Computed values

- melt-quenched amorphous hafnium zirconium yttrium oxynitride (Zr/(Hf+Zr+Y) = 0.17, Y/(Hf+Zr+Y) = 0.07, N/(N+O) = 0.47): r2SCAN+rVV10 (remark: a learned potential made the glass) S_vib at T = 300 K 2.47 k_B per atom, zero-point vibrational energy 67.2 meV/atom
- Zr2CuAg in P4mm: r2SCAN meta-GGA E above hull 38 meV/atom, cohesive energy E_c 4.64 eV atom⁻¹, DOS at E_F 0.56 per eV per atom, unrenormalised electronic heat capacity coefficient 5.32 mJ/(mol K²), density ρ 7.86 g/cm^3
- PdAu2Sb6 in P-31m: r2SCAN+rVV10 E above hull 68 meV/atom, cohesive energy E_c 3.29 eV atom⁻¹, DOS at E_F 0.37 per eV per atom, unrenormalised electronic heat capacity coefficient 7.83 mJ/(mol K²), density ρ 8.94 g/cm^3, DFT+SOC formation energy -0.098 eV atom⁻¹
- melt-quenched amorphous CH (atomic ratio C:H = 60:40, ρ = 1.737 g/cm³): r2SCAN+rVV10 (remark: a learned potential made the glass) S_vib at T = 300 K 0.698 k_B per atom, zero-point vibrational energy 223 meV/atom
- CuAgAl2Se4 in I-4: r2SCAN meta-GGA directionally averaged linear coefficient of thermal expansion (CTE) at 300 K 7.543 ppm/K, overall Grueneisen parameter (T = 300 K) 0.898, isobaric heat capacity C_p at T = 300 K 185.36 J/(mol K), 298.15 K entropy 284.08 J/(mol K)
- K3BAs2 in C2/c, #15: r2SCAN+rVV10 phonon entropy at 50 K 42.6 J/(mol K), phonon entropy at 100 K 103.8 J/(mol K), phonon entropy at 200 K 184.8 J/(mol K), phonon entropy at 298 K 237.6 J/(mol K), phonon entropy at 600 K 336.6 J/(mol K), phonon entropy at 1000 K 411.0 J/(mol K)
- PdAgSn4 in P4/mmm: r2SCAN meta-GGA E above hull 69 meV/atom, cohesive energy E_c 3.43 eV atom⁻¹, DOS at E_F 0.38 per eV per atom, unrenormalised electronic heat capacity coefficient 5.34 mJ/(mol K²), density ρ 7.92 g/cm^3, DFT+SOC formation energy -0.095 eV atom⁻¹
- Al7Cu16Tm6 in Fm-3m, #225: r2SCAN, quasi-harmonic to first order, at constant pressure, with the electrons' part, if any r2SCAN isobaric heat capacity at 300 K 702 J/(mol K)
- SnTiMg2O6 in R3, #146: r2SCAN meta-GGA phonon entropy at 50 K 4 J/(mol K), phonon entropy at 100 K 25 J/(mol K), phonon entropy at 200 K 90 J/(mol K), phonon entropy at 298 K 155 J/(mol K), phonon entropy at 600 K 303 J/(mol K), phonon entropy at 1000 K 423 J/(mol K)
- Ga2CuAsTe2 in I-4m2, #119: r2SCAN+rVV10 volume V at T = 300 K 25.58 A^3/atom, mass density at 300 K 5.77 g/cm^3, static bulk modulus B_0 63 GPa, bulk modulus at 0 K 62 GPa, bulk modulus at 300 K 61 GPa, heat capacity C_p at 300 K 143.4 J/(mol K)
- lead(II) telluride (PbTe) in P63/mmc, #194: GGA-PBEsol directionally averaged linear coefficient of thermal expansion (CTE) at 300 K 17.35 ppm/K, in-plane (⊥ c) coefficient of linear thermal expansion at 300 K 19.38 ppm/K, linear expansion coefficient α_∥c at 300 K 13.27 ppm/K, overall Grueneisen parameter (T = 300 K) 1.819, isobaric heat capacity C_p at T = 300 K 50.80 J/(mol K), 298.15 K entropy 110.70 J/(mol K); vs measured: PbTe (Fm-3m): linear thermal expansion coefficient 19.8 10⁻⁶/K (300 K), standard entropy 110.04 J/(mol K); PbTe (NaCl type, Fm-3m): heat capacity 50.7 J/(mol K) (300 K); PbTe (cubic, Fm-3m): linear thermal expansion coefficient 19.8 10⁻⁶/K (300 K); PbTe (rocksalt, Fm-3m): Grüneisen parameter 2.03 (X-ray diffraction)
- lanthanum vanadate (LaVO4) in I41/a, #88, relaxed from C2/c: r2SCAN meta-GGA lowest zone-center optical phonon frequency (negative if imaginary) 107.7 1/cm, directionally averaged linear coefficient of thermal expansion (CTE) at 300 K 6.905 ppm/K, overall Grueneisen parameter (T = 300 K) 1.184, isobaric heat capacity C_p at T = 300 K 114.12 J/(mol K), 298.15 K entropy 122.40 J/(mol K); vs measured: LaVO4 (P21/c): linear thermal expansion coefficient 9.74 10⁻⁶/K (303 to 1173 K, high-temperature powder XRD)
- AgY2Ge in P21/m, #11: r2SCAN meta-GGA E above hull 64 meV/atom, cohesive energy E_c 4.41 eV atom⁻¹, DOS at E_F 0.55 per eV per atom, unrenormalised electronic heat capacity coefficient 5.16 mJ/(mol K²), density ρ 6.20 g/cm^3
- VCo in Pm-3m, #221, (110) facet, d_slab = 6.1 Å: PBEsol+DMFT Sommerfeld coefficient γ 24.80 mJ/(mol K²)
- ZrRu4Sn3 in I4/mmm: r2SCAN meta-GGA E above hull 34 meV/atom, cohesive energy E_c 5.44 eV atom⁻¹, DOS at E_F 0.23 per eV per atom, unrenormalised electronic heat capacity coefficient 4.40 mJ/(mol K²), density ρ 10.7 g/cm^3, DFT+SOC formation energy -0.352 eV atom⁻¹
- Ca2Sr2SbAsO in I4mm, #107: r2SCAN+rVV10 phonon entropy at 50 K 27.3 J/(mol K), phonon entropy at 100 K 86.8 J/(mol K), phonon entropy at 200 K 179.9 J/(mol K), phonon entropy at 298 K 243.6 J/(mol K), phonon entropy at 600 K 361.2 J/(mol K), phonon entropy at 1000 K 449.4 J/(mol K)
- WZr3N6 in Cmc21, #36: r2SCAN meta-GGA heat capacity at constant volume (50 K) 25 J/(mol K), heat capacity at constant volume (100 K) 73 J/(mol K), heat capacity at constant volume (200 K) 142 J/(mol K), heat capacity at constant volume (298 K) 182 J/(mol K), heat capacity at constant volume (600 K) 227 J/(mol K), heat capacity at constant volume (1000 K) 241 J/(mol K)
- FeW5Nb6 in Immm, #71: r2SCAN meta-GGA E above hull 60 meV/atom, cohesive energy E_c 6.92 eV atom⁻¹, DOS at E_F 0.53 per eV per atom, unrenormalised electronic heat capacity coefficient 15.1 mJ/(mol K²), density ρ 12.83 g/cm^3, DFT+SOC formation energy 0.017 eV atom⁻¹
- SnNb12Sb3 in Pmmm, #47: r2SCAN meta-GGA E above hull 0.0 meV/atom, cohesive energy E_c 5.84 eV atom⁻¹, DOS at E_F 0.76 per eV per atom, unrenormalised electronic heat capacity coefficient 28.6 mJ/(mol K²), density ρ 8.98 g/cm^3, DFT+SOC formation energy -0.330 eV atom⁻¹
- Al3CuRu in I4mm, #107: PBEsol+DMFT Sommerfeld coefficient γ 3.180 mJ/(mol K²)
- SnTi3, (110) thin film, ca. 10 Å thick: PBEsol+DMFT Sommerfeld coefficient γ 16.456 mJ/(mol K²)
- ordered Ta0.75Nb0.25Mn2 in P3m1, #156: r2SCAN meta-GGA E above hull 0.0 meV/atom, cohesive energy E_c 4.76 eV atom⁻¹, DOS at E_F 0.74 per eV per atom, unrenormalised electronic heat capacity coefficient 5.28 mJ/(mol K²), density ρ 10.36 g/cm^3, DFT+SOC formation energy -0.089 eV atom⁻¹
- SnScLa2O in P4/mmm, #123: r2SCAN meta-GGA E above hull 107 meV/atom, cohesive energy E_c 5.23 eV atom⁻¹, DOS at E_F 0.50 per eV per atom, unrenormalised electronic heat capacity coefficient 5.95 mJ/(mol K²), density ρ 6.43 g/cm^3, DFT+SOC formation energy -1.637 eV atom⁻¹
- Bi4SnBa2 in I4/mmm, #139: r2SCAN+rVV10 E above hull 131 meV/atom, cohesive energy E_c 3.16 eV atom⁻¹, DOS at E_F 0.51 per eV per atom, unrenormalised electronic heat capacity coefficient 8.40 mJ/(mol K²), density ρ 8.03 g/cm^3, DFT+SOC formation energy -0.594 eV atom⁻¹
- thallium gallium diselenide (TlGaSe2) in I4/mcm, #140, temperature: 300: PET-OMAD, anharmonic (SCPH), at 300 K, on a structure that the potential relaxed and DFT didn't equilibrium volume at 300 K (SCPH, MLIP) 25.99 A^3/atom, vibrational entropy at 300 K from SCPH with a machine-learning potential 184.0 J/(mol K); vs measured: volume 26.01 Å³/atom (diffraction)
- Sn3As4 in P-43m: r2SCAN+rVV10, harmonic, at constant volume harmonic phonon specific heat C_ph at 298 K using the r2SCAN functional 166.6 J/(mol K)
- Au3CuBa4 in Pmm2, #25: r2SCAN meta-GGA E above hull 25 meV/atom, cohesive energy E_c 3.37 eV atom⁻¹, DOS at E_F 0.73 per eV per atom, unrenormalised electronic heat capacity coefficient 13.68 mJ/(mol K²), density ρ 7.45 g/cm^3, DFT+SOC formation energy -0.581 eV atom⁻¹
- GaPtRuMg in Pmmm, #47: r2SCAN meta-GGA E above hull 75 meV/atom, cohesive energy E_c 4.68 eV atom⁻¹, DOS at E_F 0.31 per eV per atom, unrenormalised electronic heat capacity coefficient 2.92 mJ/(mol K²), density ρ 11.25 g/cm^3, DFT+SOC formation energy -0.526 eV atom⁻¹
- krausite (KFe(SO4)2·H2O): r2SCAN+U phonon entropy at 50 K 26 J/(mol K), phonon entropy at 100 K 81 J/(mol K), phonon entropy at 200 K 183 J/(mol K), phonon entropy at 298 K 266 J/(mol K), phonon entropy at 600 K 456 J/(mol K), phonon entropy at 1000 K 621 J/(mol K)
- SnHfO3 in Pbam, #55: a learned potential, harmonic, on a structure that the potential relaxed and DFT didn't upper-to-lower edge frequency ratio of the lowest phonon band gap (machine-learning potential, 1 if no gap) 1.03, zero-point vibrational energy (ZPVE) from a machine-learning interatomic potential 54.3 meV/atom, vibrational entropy at 298 K by a learned potential 125.5 J/(mol K)
- Sc10PdAg3 in P63/mmc: r2SCAN meta-GGA E above hull 0.0 meV/atom, cohesive energy E_c 4.08 eV atom⁻¹, DOS at E_F 0.51 per eV per atom, unrenormalised electronic heat capacity coefficient 16.8 mJ/(mol K²), density ρ 4.78 g/cm^3
- CuPtNi2 in Cmmm, #65: r2SCAN meta-GGA E above hull 54 meV/atom, cohesive energy E_c 4.78 eV atom⁻¹, DOS at E_F 0.85 per eV per atom, unrenormalised electronic heat capacity coefficient 8.04 mJ/(mol K²), density ρ 12.86 g/cm^3, DFT+SOC formation energy -0.059 eV atom⁻¹